wurtzite HgTe [P6_3mc, No. 186] by MACE-MPA-0 (machine-learned potential) -> V/N 37.1 Å^3/atom [measured: HgTe (F-43m): volume = 34.01 Å³/atom (diffraction)]
Cr3P [I-4] by r2SCAN -> net magnetic moment μ 0.00 Bohr magnetons per atom
Pt(001) on LiYF4(101) (scheelite structure) by r2SCAN+rVV10 with HSE06 band edges -> n-type barrier height 5.21 eV
(001) Ir2Fe surface [Cmcm, No. 63], top layer Ir2Fe, then Ir2Fe by r2SCAN -> azimuthally averaged tensile surface stress 3.1 N/m